DFT results

Task: estimate the HSE result for K2InNbS4 [I-42m].
Answer: calculated smallest direct gap 2.27 eV

Task: estimate the HSE result for ZnAl3ZrN5 [R3m].
Answer: calculated smallest direct gap 3.18 eV

Task: estimate the PBE0 result for BaPbBr3Cl [Pmc21].
Answer: calculated smallest direct gap 4.86 eV, calculated band gap in the presence of spin-orbit coupling 4.04 eV and crystal density 5.37 g/cm^3

Q: What does HSE give for Mg2CdAs2 [Cm]?
A: The calculated smallest direct gap is 0.62 eV.

Q: What does r²SCAN give for MgPdF6 [R-3]?
A: The calculated smallest direct gap is 2.45 eV.

Experiment gives CsMgI3 (P63/mmc) a band gap of 4.8 eV (CsNiCl3 type, approximate value).
Q: What does HSE give for CsMgI3 [P63/mmc]?
A: The calculated smallest direct gap is 4.18 eV.

Q: What does r2SCAN+U give for RbNiPO4 [Pna21]?
A: The calculated smallest direct gap is 3.55 eV.

Task: estimate the HSE06+D3 result for Zn(NH3)2I2 [Fmm2].
Answer: calculated smallest direct gap 4.19 eV and crystal density 3.45 g/cm^3

Q: What does r2SCAN+U give for MnPd2F6 [P21/c]?
A: The calculated smallest direct gap is 1.59 eV.

Q: What does HSE give for KBaSb [P-62m]?
A: The calculated smallest direct gap is 0.95 eV and the crystal density is 3.81 g/cm^3.

Q: What does r2SCANh give for LiBeSb [P63mc]?
A: The calculated smallest direct gap is 1.86 eV, the crystal density is 4.53 g/cm^3 and the formation energy with respect to competing phases is 15 meV/atom.

Q: What does HSE give for Zn3S2F2 [P42/nmc]?
A: The calculated smallest direct gap is 3.45 eV.

Task: estimate the HSE result for Tl2CdF4 [C2/m].
Answer: calculated smallest direct gap 4.14 eV

Measurements on Tl3VS4 (I-43m) find a band gap of 1.76 eV (cubic, photoconductivity).
Task: estimate the HSE result for Tl3VS4 [I-43m].
Answer: calculated smallest direct gap 2.82 eV

In the lab, La2CrO6 (C2/c) shows a band gap of 2.39 eV (powder, diffuse reflectance absorption edge).
Q: What does HSE give for La2CrO6 [I-42m]?
A: The calculated smallest direct gap is 3.90 eV.

Task: estimate the r²SCAN result for Na2CO3 [C2].
Answer: calculated smallest direct gap 4.96 eV